DFT results

## Ta₃VGa₂C₂ in P3m1
r2SCAN results
volume: 14 Å³ per atom

## Fr₃K₂CuSb₂ in R3̄m
r2SCAN+rVV10 results
volume: 40 Å³ per atom

## Y₂IrPd₃ in R3̄m
r2SCAN results
volume: 18 Å³ per atom

## KAgCdSe₂ in P2/c
PBEsol results
volume: 28 Å³ per atom

## Mn₃Ti₃Te₂O₁₆ in Cm
r2SCAN+U results
volume: 12 Å³ per atom

## RbLiBaCl4 in P21/m
r2SCAN+rVV10 results
volume: 27 Å³ per atom

## Ta₄GaGeC₂ in P6̄m2
PBEsol results
volume: 14 Å³ per atom

## KAu3GeS4 in P212121
r2SCAN results
volume: 26 Å³ per atom

## NaScSSe in R3m
optB88-vdW results
volume: 22 Å³ per atom

## LiTcO₄·3H₂O in P6₃mc
r2SCAN+rVV10 results
volume: 9 Å³ per atom

## NbAu5 in Cmmm, +2% biaxial strain in the (001) plane
PBEsol results
volume: 17 Å³ per atom

## tin ditelluride in P3̄m1
optB88-vdW results
volume: 33 Å³ per atom

## Y2Au3Al4Si in P-4m2
r2SCAN results
volume: 19 Å³ per atom

## Y₂ZnO₄ in C2/m
r2SCAN results
volume: 14 Å³ per atom

## CePa2O7 in Immm
r2SCAN+rVV10 results
volume: 12 Å³ per atom

## Th3P4-type Th₃As₄
r2SCAN+rVV10 results
volume: 25 Å³ per atom

## Zr₂Mn₃Si in P6₃/mmc
PBEsol results
volume: 14 Å³ per atom

## Mg4IrPtIn2 in P-6m2
LDA results
volume: 19 Å³ per atom

## YZnBC in P4/nmm
r2SCAN+SOC results
volume: 13 Å³ per atom

## Ta₃Nb₃Ru₂ in I4mm
r2SCAN+SOC results
volume: 17 Å³ per atom

## ZrTcSb in I4/mmm
r2SCAN results
volume: 20 Å³ per atom

## ZrSiO4 in I41/amd
SevenNet-0 (machine-learned potential) results
volume: 11 Å³ per atom
experiment: volume = 10.90 Å³/atom (diffraction)

## Ba4AsTe2I in I4/mmm
mBEEF results
volume: 44 Å³ per atom

## Fe7Pt2Co5 in P4/mmm
PBEsol results
volume: 12 Å³ per atom

## kesterite-type CZTSe, [001] axis strained uniaxially by -1%
PET-OMAD-S (machine-learned potential) results
volume: 23 Å³ per atom
experiment: unstrained Cu2ZnSnSe4 (I-42m): volume = 22.93 Å³/atom (diffraction)

## GaIn4As3P2 in R3m
r2SCAN results
volume: 26 Å³ per atom

## selenium in P2₁
rVV10 results
volume: 29 Å³ per atom
experiment: Se (P21/c): volume = 30.13 Å³/atom (diffraction)

## zinc blende cobalt(II) oxide
r2SCAN results
volume: 11 Å³ per atom
experiment: CoO (Fm-3m): volume = 9.68 Å³/atom (diffraction)

## Sr₄Hf₃O₁₀ in Cmce
r2SCAN results
volume: 14 Å³ per atom

## LaYAuGa in F-43m
r2SCAN results
volume: 25 Å³ per atom

## Cu₂ZnTiS₂Se₂ in Fmm2
HSE06 results
volume: 21 Å³ per atom

## LaMg₃N₃ in P6̄m2
r2SCAN results
volume: 13 Å³ per atom